First-principles data

## Ga0.25In0.75TaO4 [P2/c], random alloy
r2SCAN meta-GGA results
mean atomic volume: 11.7 Å3/atom

## rhombohedral NaN₃
SevenNet-l3i5 (machine-learned potential) results
mean atomic volume: 15.2 Å3/atom

## SiP [R3m]
r2SCAN+rVV10 results
mean atomic volume: 20.6 Å3/atom
expt.: SiP (Cmc21): volume = 20.64 Å³/atom (293 K, diffraction)

## CoMnF₆ [R-3]
CHGNet 0.3.0 (machine-learned potential) results
mean atomic volume: 12.6 Å3/atom